DFT results

At the r2SCAN level, Hf2Pt9Ag (space group P4/mmm) shows an energy above the convex hull of 8 meV per atom, a cohesion energy of 6.35 eV atom⁻¹, a N(EF) of 0.69 per eV per atom, an unrenormalised electronic heat capacity coefficient of 19.6 mJ/(mol K²), a density of 19.27 g/cm^3 and a formation energy with SOC of -0.759 eV atom⁻¹. At the r²SCAN+U level, Ce4U2O11 (space group C2) shows an energy above the convex hull of 59 meV per atom, a N(EF) of 1.03 per eV per atom, an unrenormalised electronic heat capacity coefficient of 41.3 mJ/(mol K²), a density of 8.01 g/cm^3 and an electronic density of states N(EF) with SO coupling of 1.02 per eV per atom. Experiment gives YCoGe (Pnma) a Sommerfeld coefficient of 6.6 mJ/(mol K²) (below 10 K, from the specific heat, on a single crystal). According to PBEsol+DMFT at 600 K with a fixed double counting, YCoGe (space group P-62m) has a magnetic-ion character at the poorer band edge in DMFT, set to 0 if gapless or if a wide band determines the gap of 0.00 % and an electronic heat capacity coefficient by DMFT of 9.6 mJ/(mol K²). According to r2SCAN, SrAuZnSn2 (space group I-4m2) has an energy above the convex hull of 42 meV per atom, a cohesion energy of 3.11 eV atom⁻¹, a N(EF) of 0.24 per eV per atom, an unrenormalised electronic heat capacity coefficient of 2.85 mJ/(mol K²), a density of 7.82 g/cm^3 and a formation energy with SOC of -0.467 eV atom⁻¹. At the r2SCAN level, Tb2Au2In (space group P4/mbm) (remark: 4f levels left out) shows an energy above the convex hull of 0.0 meV per atom, a N(EF) of 0.64 per eV per atom, an unrenormalised electronic heat capacity coefficient of 7.55 mJ/(mol K²), a density of 11.72 g/cm^3 and a formation energy with SOC of -0.936 eV atom⁻¹. At the PBEsol+DMFT level, Ni2Si (space group P-62m) shows an electronic specific heat coefficient of 2.787 mJ/(mol K²). According to r2SCAN, TiCrMn2 (space group Fm-3m) has a cohesion energy of 3.70 eV atom⁻¹, a N(EF) of 0.89 per eV per atom, an unrenormalised electronic heat capacity coefficient of 8.40 mJ/(mol K²) and a density of 6.24 g/cm^3. At the r2SCAN level, MoRu3 (space group P-6m2) shows an energy above the convex hull of 108 meV per atom, a cohesion energy of 6.07 eV atom⁻¹, a N(EF) of 0.97 per eV per atom, an unrenormalised electronic heat capacity coefficient of 9.12 mJ/(mol K²) and a density of 11.82 g/cm^3. According to r2SCAN, Cr5Te6Se2 (space group C2/m) has an energy above the convex hull of 25 meV per atom, a cohesion energy of 3.29 eV atom⁻¹, a N(EF) of 0.36 per eV per atom, an unrenormalised electronic heat capacity coefficient of 11.0 mJ/(mol K²), a density of 6.17 g/cm^3 and a formation energy with SOC of -0.514 eV atom⁻¹. According to r²SCAN+rVV10, amorphous Sn68In16Zn16 oxide (remark: a learned potential made the glass) has a S_vib(300 K) of 2.45 k_B per atom and an energy of zero-point motion of 66.3 meV per atom. According to r2SCAN, LaRh2Sn4 (space group Pnma) has an energy above the convex hull of 0.0 meV per atom, a cohesion energy of 4.66 eV atom⁻¹, a N(EF) of 0.31 per eV per atom, an unrenormalised electronic heat capacity coefficient of 5.18 mJ/(mol K²), a density of 8.93 g/cm^3 and a formation energy with SOC of -0.676 eV atom⁻¹. According to PBEsol+DMFT, TiTa2W3N6 (space group P3m1) has an electronic specific heat coefficient of 13.22 mJ/(mol K²). According to r2SCAN, Ca2Ni3Si5 (space group Ibam) has an energy above the convex hull of 0.0 meV per atom, a cohesion energy of 4.74 eV atom⁻¹, a N(EF) of 0.33 per eV per atom, an unrenormalised electronic heat capacity coefficient of 7.7 mJ/(mol K²) and a density of 4.35 g/cm^3. At the PBEsol+DMFT level, NiSeTe (space group P213) shows an electronic specific heat coefficient of 5.625 mJ/(mol K²). According to PBEsol+DMFT, rock-salt TiO has an electronic specific heat coefficient of 4.390 mJ/(mol K²). According to r2SCAN, pure AuSn4 has a volume change on formation from the elements of -0.192 %, a ΔfH of -34.60 kJ/mol, an energy relative to competing phases of 15.0 kJ/mol, a Young's modulus (Y) of 40.3 GPa, a bulk modulus B of 61 GPa and an isotropic shear modulus G of 14 GPa.